- SrN2O6 (Pa-3, Z = 4, diffraction): volume of the conventional unit cell (measured) 471.1 Å³, or 13.09 Å³ per atom
- C (diamond, Fd-3m, 8 atoms per cell): volume of the conventional unit cell (measured) 46.66 Å³, or 5.83 Å³ per atom
- Cu2CoSiS4 (I-42m, 16 atoms per cell, X-ray powder diffraction): volume of the conventional unit cell (measured) 285.9 Å³, or 17.87 Å³ per atom
- Ce2RhIn8 (P4/mmm, 11 atoms per cell, powder X-ray diffraction): volume of the conventional unit cell (measured) 266.6 Å³, or 24.24 Å³ per atom
- LiAlCl4 (P21/c, Z = 4, diffraction): volume of the conventional unit cell (measured) 591.2 Å³, or 24.63 Å³ per atom
- BaFe12O19 (magnetoplumbite, M-type, P63/mmc, Z = 2): volume of the conventional unit cell (measured) 694.7 Å³, or 10.85 Å³ per atom
- BaNaB9O15 (R3c, hexagonal axes, 156 atoms per cell, diffraction): volume of the conventional unit cell (measured) 1854 Å³, or 11.88 Å³ per atom
- Li2O (Fm-3m, Z = 4, diffraction): volume of the conventional unit cell (measured) 98.23 Å³, or 8.19 Å³ per atom